Simulation summary

r²SCAN gives Li5CmO5 in No. 12 a number of electrons in occupied 6d states per curium atom of 1.7, a band center ε_6d − EF of occupied Cm states of -4.25 eV, a number of electrons in occupied 5f states per curium atom of 6.8, a band center ε_5f − EF of occupied Cm states of -2.65 eV, an oxygen 2p occupation number per atom of 5.0 and a DOS-weighted average of E − EF over occupied O 2p states of -3.18 eV.
r²SCAN predicts that Ir2AuZn8 in No. 65 has a ρλ along the worst axis of 19.6 ×10⁻¹⁶ Ω m².
r2SCAN+U predicts that Rb2CuCoF6 in Cmmm has an atomic volume of 14.0 Å³/atom.
optB88-vdW predicts that SnPtS2Te2 in No. 10 (ε_[100] = -3.6%, uniaxial) (remark: without LO-TO splitting) has an ω_max(Γ) of 285 cm-1.
r2SCAN+U and HSE06 gives Li2MnF5 in No. 15 a ν of the strongest IR band of 561 cm-1, an IR intensity of the most intense mode of 350 km/mol, a combined IR intensity of all vibrational modes of 2505 km/mol and a highest polar longitudinal optical phonon frequency of 699 cm-1.
r²SCAN predicts that FePt2Zn in No. 139 has a Fe–Pt nearest-neighbor distance of 2.67 angstrom and a Pt–Zn nearest-neighbor distance of 2.67 angstrom.
r²SCAN gives the La5Si3/Si(100) interface, with interfacial Ge an areal energy density of the interface of -0.02 J/m2.
r2SCAN + spin-orbit coupling predicts that electrons in Ag2In2Se3S in C2 (remark: The undoped crystal's own electrons and holes change the coefficient by 10 μV/K or more up to 10¹⁸ per cm³ at 900 K, and the second set's often at heavier doping and lower temperature too. Those values hang on the gap, and on giving electrons and holes the same relaxation time. r2SCAN usually makes a gap too narrow. HSE06 gives these bands a gap of 1.15 eV) has a maximum S²σ/τ at 300 K of 1.2 ×10¹⁰ W/(m K² s), a maximum S²σ/τ at 600 K of 3.3 ×10¹⁰ W/(m K² s) and a maximum S²σ/τ at 900 K of 6.1 ×10¹⁰ W/(m K² s).
r²SCAN predicts that SrCa2Sn in Cmcm has a formation energy per atom of -0.52 eV/atom.
r²SCAN gives Sr3Au4Zn2 in C2/m an elastic stiffness C44 of 22.7 GPa, an elastic stiffness C55 of 22.0 GPa, an elastic stiffness C66 of 25.3 GPa, an elastic stiffness C15 of -1.3 GPa, an elastic stiffness C25 of -9.3 GPa and an elastic stiffness C35 of -8.8 GPa.
r2SCAN+rVV10 and r2SCAN predicts that BaSr3Bi2O in No. 107 (remark: signs depend on the cell's orientation) has a piezoelectric tensor component e15 of 0.10 C/m², a piezoelectric tensor component e31 of 0.10 C/m² and a piezoelectric tensor component e33 of -1.04 C/m².
SG4 predicts that the (10-10) surface of MgIn2 in P-62m (19.4 Å film) has a near-Fermi-level density of states (DOS, window half-width ≈ 0.2 eV) of 0.509 states/eV per atom.
r2SCAN+rVV10 predicts that Sc2In2C in No. 164 has an atomic volume of 19.3 Å³/atom.
r2SCAN+U gives olivine-type CoPO4 (temp. 600 K) a cubic force at classical thermal amplitudes (% of harmonic) of 19, a 4ph percentage of the scattering rate of heat-carrying modes of 10 and a 100 × κC/(κP + κC) of 15.
r²SCAN predicts that HoB6 in No. 221 has an absorption cross section per unit volume of a small sphere in water from 400 to 700 nm of 13 μm²/μm³ and an absorption cross section per unit volume of a small sphere in water from 700 to 1350 nm of 24 μm²/μm³.
r2SCAN+rVV10 predicts that Ba3SrTe4 in Cmmm has a constant-volume specific heat capacity at 298 K of 0.195 kJ/(kg K).
r²SCAN gives SiSe in No. 216 (remark: doubtful: it includes the strain energy of another functional's geometry) a total-energy difference E − E_Cmc21 of 855.4 meV per atom.
r²SCAN gives Na2AlI3 in Immm a lowest zone-center optical phonon frequency (negative if imaginary) of 19.36 cm-1, an orientationally averaged electronic relative permittivity εr,∞ of 4.914 and a directionally averaged long-wavelength refractive index of 2.217.
r²SCAN gives SrNi2As2 in I4/mmm a phonon cut-off frequency ν_max of 240 cm-1, an average phonon frequency ⟨ω⟩ of 145 cm-1, a Debye temperature from the mean phonon frequency of 279 K, a max. phononic bandgap width of 0 cm-1, a zero-point vibrational energy of 27.0 meV per atom and a constant-volume specific heat capacity at 298 K of 0.335 kJ/(kg K). In experiments on it, the Debye temperature is 244 K (ThCr2Si2-type tetragonal, single crystal, calorimetric, specific heat).
r2SCAN with HSE06 band edges predicts that Sn on As's site in Sr2Zn2As3 in C2/m (site 4i at 0.43 0 0.38) has a N_unpaired (q = +1) of 0.00, a N_unpaired (q = 0) of 1 and a N_unpaired (q = -1) of 0.00.
r2SCAN+U predicts that MgIn2VO6 in No. 1 has a hole eff. mass (23° from [1−11]) of 3.0 m0, a hole eff. mass (12° from [111]) of 4.8 m0 and a hole eff. mass (15° from [10−1]) of 14 m0.
r²SCAN predicts that CsNpOsO6 in No. 74 has an energy above the convex hull of 0.0 meV per atom, a cohesive energy of the solid of 5.57 eV/atom, a calculated density of 7.30 g/cm^3 and a formation energy with SOC of -2.245 eV/atom.
r2SCAN+rVV10 gives Ba2TiO4(010) (P21/c) on AlGaN2(010) (Pmc21) [wurtzite (10-10)] a work of separation W_sep of 0.97 J/m2, a shortest interfacial contact distance of 1.85 angstrom and a potential step due to the interface dipole of -1.42 eV.
r²SCAN predicts that Th2Mn2Ge2C in C2/m has a principal EFG component Vzz at the C site of -1.24 ×10²¹ V/m² and a C-site field-gradient asymmetry parameter of 0.32.
r2SCAN with HSE06 band edges gives Pm_{Ba} in tetragonal BaMoO4 (remark: further charges may be stable; 4f levels left out) a (+/0) defect level above the top of the valence band of 4.28 eV and a (+/0) defect level below the bottom of the conduction band of 1.30 eV.
r2SCAN+rVV10 predicts that ZnS(110) (F-43m) on CeO2(110) (Fm-3m) has a work of separation W_sep of 1.26 J/m2, a shortest interfacial contact distance of 1.97 angstrom and a potential step due to the interface dipole of 2.50 eV.
optB88-vdW gives AuCl3 in No. 14 a formation energy per atom of -0.45 eV/atom. Experimentally, it has a formation enthalpy of -28.3 kcal/mol (298 K).
GGA-PBEsol gives In_{i}⁰ in In4Al3PAs6 in No. 160 (42-atom host supercell, chemical potentials taken from the elemental phases) a formation enthalpy of 2.86 eV.
r2SCAN + spin-orbit coupling gives n-type carriers in RbSb2(PO4)(SO4)2 in No. 2 a thermoelectric power (TEP) at 300 K with doping of 1e+18 per cubic centimetre of -602 uV/K, a thermoelectric power (TEP) at 300 K with doping of 1e+19 per cubic centimetre of -404 uV/K, a thermoelectric power (TEP) at 300 K with doping of 1e+20 per cubic centimetre of -209 uV/K and a thermoelectric power (TEP) at 300 K with doping of 1e+21 per cubic centimetre of -57 uV/K.
r2SCAN+rVV10 gives Rb3USe4 in No. 13 a rubidium 4p occupation number per atom of 6.0, a mean energy of the filled rubidium 4p states measured from the valence band edge of -10.36 eV, a uranium 6d occupation number per atom of 2.6, a uranium 5f occupation number per atom of 2.8, a mean energy of the filled uranium 5f states measured from the valence band edge of -0.58 eV and a selenium 4p occupation number per atom of 4.7.
r²SCAN predicts that Ta2Nb2Pd in No. 69 has a density of states at the Fermi level with spin-orbit coupling of 1.06 per eV per atom.
B3PW91 predicts that MgTiN2 in No. 166 (external pressure of 4.5 GPa) has a computed bandgap of 1.71 eV.